Within DFT (PBE), zinc-blende CdS (F-43m, No. 216) is found to have a mean linear thermal expansion coefficient at 300 K of 5.697 10⁻⁶/K, a mean Grüneisen parameter at 300 K of 0.618, a heat capacity at constant pressure at 300 K of 46.80 J/(mol K) and an entropy at 298.15 K of 74.28 J/(mol K). When CdS (P63mc) is measured, the Grüneisen parameter is 0.49 (298 K) and the standard entropy is 74 J/(mol K) (298 K). When CdS (hexagonal, P63mc) is measured, the linear thermal expansion coefficient is 4 10⁻⁶/K (300 K). When CdS (wurtzite, P63mc) is measured, the heat capacity is 48.6 J/(mol K) (single crystal, 298 K). NbV (Pm-3m, No. 221) was studied in PET-OMAD-S (machine-learned potential), where its mean linear thermal expansion coefficient at 300 K equals 9.624 10⁻⁶/K, its mean Grüneisen parameter at 300 K equals 1.691, its heat capacity at constant pressure at 300 K equals 48.20 J/(mol K) and its entropy at 298.15 K equals 69.36 J/(mol K). rock-salt AgBr (Fm-3m, No. 225) was studied in PET-OMAD-S (machine-learned potential), where its mean linear thermal expansion coefficient at 300 K equals 27.19 10⁻⁶/K, its mean Grüneisen parameter at 300 K equals 2.302, its heat capacity at constant pressure at 300 K equals 52.00 J/(mol K) and its entropy at 298.15 K equals 105.78 J/(mol K). In experiments on it, the linear thermal expansion coefficient is 34.7 10⁻⁶/K (313 K), the Grüneisen parameter is 2.28 (derived from expansion, compressibility and heat capacity), the heat capacity is 52.38 J/(mol K) (cubic) and the standard entropy is 107.1 J/(mol K) (298.15 K). rock-salt PbSe (Fm-3m, No. 225) was studied in PET-OMAD-S (machine-learned potential), where its mean linear thermal expansion coefficient at 300 K equals 21.84 10⁻⁶/K, its mean Grüneisen parameter at 300 K equals 2.177, its heat capacity at constant pressure at 300 K equals 51.32 J/(mol K) and its entropy at 298.15 K equals 105.02 J/(mol K). Experiment gives PbSe (Fm-3m) a linear thermal expansion coefficient of 19.4 10⁻⁶/K (cubic, 300 K), a Grüneisen parameter of 1.65 (NaCl type), a heat capacity of 50.2 J/(mol K) and a standard entropy of 24.5 cal/(mol K) (NaCl type, 298 K). SnGeO4 (I41md, No. 109) was studied in DFT (PBEsol), where its mean linear thermal expansion coefficient at 300 K equals 5.606 10⁻⁶/K, its mean Grüneisen parameter at 300 K equals 1.159, its heat capacity at constant pressure at 300 K equals 110.28 J/(mol K) and its entropy at 298.15 K equals 100.74 J/(mol K). Zr3ScN4 (Pm-3m, No. 221) was studied in DFT (PBEsol), where its mean linear thermal expansion coefficient at 300 K equals 6.180 10⁻⁶/K, its mean Grüneisen parameter at 300 K equals 1.725, its heat capacity at constant pressure at 300 K equals 157.28 J/(mol K) and its entropy at 298.15 K equals 138.08 J/(mol K). smithsonite (ZnCO3) (R-3c) was studied in DFT (PBEsol), where its mean linear thermal expansion coefficient at 300 K equals 10.82 10⁻⁶/K, its mean Grüneisen parameter at 300 K equals 1.454, its heat capacity at constant pressure at 300 K equals 80.05 J/(mol K) and its entropy at 298.15 K equals 80.85 J/(mol K). Experimentally, it has a linear thermal expansion coefficient of 23.51 10⁻⁶/K (calcite type, along c, 298 K), a heat capacity of 79.7 J/(mol K) (298 K) and a standard entropy of 82 J/(mol K) (298 K). AlInP2 (P-4m2) was studied in DFT (PBEsol), where its mean linear thermal expansion coefficient at 300 K equals 3.672 10⁻⁶/K, its mean Grüneisen parameter at 300 K equals 0.534, its heat capacity at constant pressure at 300 K equals 86.80 J/(mol K) and its entropy at 298.15 K equals 106.56 J/(mol K). Within PET-OMAD-S (machine-learned potential), Sr3NBi (Pm-3m) is found to have a mean linear thermal expansion coefficient at 300 K of 17.46 10⁻⁶/K, a mean Grüneisen parameter at 300 K of 1.733, a heat capacity at constant pressure at 300 K of 121.25 J/(mol K) and an entropy at 298.15 K of 203.80 J/(mol K). Ti3NbH8 (Pm-3m, No. 221) was studied in PET-OMAD-S (machine-learned potential), where its mean linear thermal expansion coefficient at 300 K equals 3.180 10⁻⁶/K, its mean Grüneisen parameter at 300 K equals 0.625, its heat capacity at constant pressure at 300 K equals 112.68 J/(mol K) and its entropy at 298.15 K equals 124.3 J/(mol K). Within PET-OMAD-S (machine-learned potential), CsCl-type RhIn (Pm-3m, No. 221) is found to have a mean linear thermal expansion coefficient at 300 K of 12.29 10⁻⁶/K, a mean Grüneisen parameter at 300 K of 2.361, a heat capacity at constant pressure at 300 K of 49.24 J/(mol K) and an entropy at 298.15 K of 73.96 J/(mol K). K4ICl3 (Pm-3m, No. 221) was studied in PET-OMAD-S (machine-learned potential), where its mean linear thermal expansion coefficient at 300 K equals 48.07 10⁻⁶/K, its mean Grüneisen parameter at 300 K equals 1.941, its heat capacity at constant pressure at 300 K equals 212.24 J/(mol K) and its entropy at 298.15 K equals 380.48 J/(mol K). CdO (Fm-3m) was studied in PET-OMAD-S (machine-learned potential), where its mean linear thermal expansion coefficient at 300 K equals 12.70 10⁻⁶/K, its mean Grüneisen parameter at 300 K equals 1.839, its heat capacity at constant pressure at 300 K equals 45.68 J/(mol K) and its entropy at 298.15 K equals 57.96 J/(mol K). Experiment gives CdO (Fm-3m) a linear thermal expansion coefficient of 14.33 10⁻⁶/K (305 to 1005 K), a heat capacity of 43.4 J/(mol K) (298.15 K, evaluated compilation) and a standard entropy of 54.8 J/(mol K) (298.15 K, evaluated compilation). rock-salt BaO (Fm-3m) was studied in DFT (PBEsol), where its mean linear thermal expansion coefficient at 300 K equals 15.24 10⁻⁶/K, its mean Grüneisen parameter at 300 K equals 1.890, its heat capacity at constant pressure at 300 K equals 48.30 J/(mol K) and its entropy at 298.15 K equals 73.30 J/(mol K). Measurements on BaO (Fm-3m) find a linear thermal expansion coefficient of 12.8 10⁻⁶/K, a Grüneisen parameter of 1.56, a heat capacity of 47.3 J/(mol K) (298.15 K) and a standard entropy of 70.2 J/(mol K) (298 K). Nb2Fe2SbAs (P-4m2, No. 115) was studied in PET-OMAD-S (machine-learned potential), where its mean linear thermal expansion coefficient at 300 K equals 7.308 10⁻⁶/K, its mean Grüneisen parameter at 300 K equals 1.593, its heat capacity at constant pressure at 300 K equals 138.72 J/(mol K) and its entropy at 298.15 K equals 167.22 J/(mol K). Ga2PN (P-4m2, No. 115) was studied in PET-OMAD-S (machine-learned potential), where its mean linear thermal expansion coefficient at 300 K equals 4.912 10⁻⁶/K, its mean Grüneisen parameter at 300 K equals 0.763, its heat capacity at constant pressure at 300 K equals 81.92 J/(mol K) and its entropy at 298.15 K equals 88.40 J/(mol K). B2 IrAl (Pm-3m, No. 221) was studied in PET-OMAD-S (machine-learned potential), where its mean linear thermal expansion coefficient at 300 K equals 8.390 10⁻⁶/K, its mean Grüneisen parameter at 300 K equals 2.061, its heat capacity at constant pressure at 300 K equals 45.30 J/(mol K) and its entropy at 298.15 K equals 54.88 J/(mol K). In4Sb3As (P-43m, No. 215) was studied in PET-OMAD-S (machine-learned potential), where its mean linear thermal expansion coefficient at 300 K equals 6.949 10⁻⁶/K, its mean Grüneisen parameter at 300 K equals 0.753, its heat capacity at constant pressure at 300 K equals 193.68 J/(mol K) and its entropy at 298.15 K equals 344.16 J/(mol K). delafossite CuInO2 was studied in DFT (PBEsol), where its mean linear thermal expansion coefficient at 300 K equals 3.388 10⁻⁶/K, its mean Grüneisen parameter at 300 K equals 0.523, its heat capacity at constant pressure at 300 K equals 80.84 J/(mol K) and its entropy at 298.15 K equals 97.76 J/(mol K). diamond cubic Si (Fd-3m) was studied in DFT (PBEsol), where its mean linear thermal expansion coefficient at 300 K equals 2.265 10⁻⁶/K, its mean Grüneisen parameter at 300 K equals 0.386, its heat capacity at constant pressure at 300 K equals 19.98 J/(mol K) and its entropy at 298.15 K equals 19.66 J/(mol K). In experiments on it, the linear thermal expansion coefficient is 2.5 10⁻⁶/K (diamond, 300 K), the Grüneisen parameter is 0.44 (298 K, heat capacity taken from Debye model, expansion and bulk modulus), the heat capacity is 20 J/(mol K) (diamond, 300 K) and the standard entropy is 18.8 J/(mol K) (298.15 K, evaluated compilation). Within PET-OMAD-S (machine-learned potential), Mg4TeSe3 (Cm) is found to have a mean linear thermal expansion coefficient at 300 K of 3.101 10⁻⁶/K, a mean Grüneisen parameter at 300 K of 0.289, a heat capacity at constant pressure at 300 K of 185.76 J/(mol K) and an entropy at 298.15 K of 284.72 J/(mol K). Li (Fm-3m) was studied in PET-OMAD-S (machine-learned potential), where its mean linear thermal expansion coefficient at 300 K equals 34.81 10⁻⁶/K, its mean Grüneisen parameter at 300 K equals 0.756, its heat capacity at constant pressure at 300 K equals 23.14 J/(mol K) and its entropy at 298.15 K equals 26.45 J/(mol K). In the lab, Li (Im-3m) shows a linear thermal expansion coefficient of 46 10⁻⁶/K (298 K, CRC Handbook value) and a Grüneisen parameter of 0.878 (295 K, measured P-V-T equation of state). In the lab, Li (Na type (bcc), Im-3m) shows a standard entropy of 29.1 J/(mol K) (298 K). In the lab, Li (bcc, Im-3m) shows a heat capacity of 24.8 J/(mol K) (298 K). Within DFT (PBE), 3C-SiC (F-43m) (at 8 GPa) is found to have a mean linear thermal expansion coefficient at 300 K of 2.010 10⁻⁶/K, a mean Grüneisen parameter at 300 K of 0.673, a heat capacity at constant pressure at 300 K of 26.64 J/(mol K) and an entropy at 298.15 K of 16.594 J/(mol K). In experiments on SiC (3C, F-43m) at ambient pressure, the heat capacity is 26.6 J/(mol K) (polycrystal, 298 K, CVD, commercial PureSiC grade). In experiments on SiC (cubic, beta, F-43m) at ambient pressure, the standard entropy is 16.61 J/(mol K) (298.15 K). In experiments on SiC (phase not stated) at ambient pressure, the Grüneisen parameter is 0.76 (high-temperature value, thermal expansion). In experiments on SiC (β, F-43m) at ambient pressure, the linear thermal expansion coefficient is 4 10⁻⁶/K (polycrystal, 293 to 1273 K, CVD, theoretically dense). Within PET-OMAD-S (machine-learned potential), Ti3RuOs2 (P-3m1) is found to have a mean linear thermal expansion coefficient at 300 K of 7.246 10⁻⁶/K, a mean Grüneisen parameter at 300 K of 1.832, a heat capacity at constant pressure at 300 K of 138.84 J/(mol K) and an entropy at 298.15 K of 168.54 J/(mol K). half-Heusler LiZnAs (F-43m, No. 216) was studied in DFT (PBEsol), where its mean linear thermal expansion coefficient at 300 K equals 16.38 10⁻⁶/K, its mean Grüneisen parameter at 300 K equals 1.344, its heat capacity at constant pressure at 300 K equals 69.24 J/(mol K) and its entropy at 298.15 K equals 89.25 J/(mol K). zinc-blende AlN was studied in DFT (PBE), where its mean linear thermal expansion coefficient at 300 K equals 3.331 10⁻⁶/K, its mean Grüneisen parameter at 300 K equals 0.808, its heat capacity at constant pressure at 300 K equals 30.94 J/(mol K) and its entropy at 298.15 K equals 20.82 J/(mol K). Measurements on AlN (P63mc) find a heat capacity of 30.4 J/(mol K) (ceramic, 98-99.8% purity). Measurements on AlN (hexagonal, P63mc) find a linear thermal expansion coefficient of 4 10⁻⁶/K (single crystal, whisker) and a standard entropy of 20.14 J/(mol K) (298 K). Within DFT (PBEsol), ZrInN2 (P4/mmm, No. 123) is found to have a mean linear thermal expansion coefficient at 300 K of 9.614 10⁻⁶/K, a mean Grüneisen parameter at 300 K of 2.021, a heat capacity at constant pressure at 300 K of 86.64 J/(mol K) and an entropy at 298.15 K of 94.16 J/(mol K). Within DFT (PBEsol), Hf3ZrC4 (Pm-3m, No. 221) is found to have a mean linear thermal expansion coefficient at 300 K of 5.372 10⁻⁶/K, a mean Grüneisen parameter at 300 K of 1.597, a heat capacity at constant pressure at 300 K of 151.52 J/(mol K) and an entropy at 298.15 K of 149.20 J/(mol K). Within PET-OMAD-S (machine-learned potential), half-Heusler NbRuSb (F-43m, No. 216) is found to have a mean linear thermal expansion coefficient at 300 K of 6.797 10⁻⁶/K, a mean Grüneisen parameter at 300 K of 1.671, a heat capacity at constant pressure at 300 K of 71.04 J/(mol K) and an entropy at 298.15 K of 95.13 J/(mol K). Within DFT (PBEsol), zinc-blende BP (F-43m, No. 216) is found to have a mean linear thermal expansion coefficient at 300 K of 2.867 10⁻⁶/K, a mean Grüneisen parameter at 300 K of 0.692, a heat capacity at constant pressure at 300 K of 29.36 J/(mol K) and an entropy at 298.15 K of 19.936 J/(mol K). In the lab, it shows a linear thermal expansion coefficient of 3.65 10⁻⁶/K (zincblende), a heat capacity of 29.6 J/(mol K) (300 K) and a standard entropy of 27 J/(mol K). Na2IBr (P4/mmm, No. 123) was studied in DFT (LDA), where its mean linear thermal expansion coefficient at 300 K equals 37.98 10⁻⁶/K, its mean Grüneisen parameter at 300 K equals 1.832, its heat capacity at constant pressure at 300 K equals 103.32 J/(mol K) and its entropy at 298.15 K equals 181.40 J/(mol K). Within DFT (PBEsol), face-centered cubic Ag is found to have a mean linear thermal expansion coefficient at 300 K of 16.86 10⁻⁶/K, a mean Grüneisen parameter at 300 K of 2.447, a heat capacity at constant pressure at 300 K of 25.33 J/(mol K) and an entropy at 298.15 K of 41.33 J/(mol K). Experiment gives it a linear thermal expansion coefficient of 19.2 10⁻⁶/K (fcc, 273 to 373 K), a Grüneisen parameter of 2.4 (300 K, nominal value), a heat capacity of 25.4 J/(mol K) (fcc, 298 K) and a standard entropy of 42.69 J/(mol K) (298 K).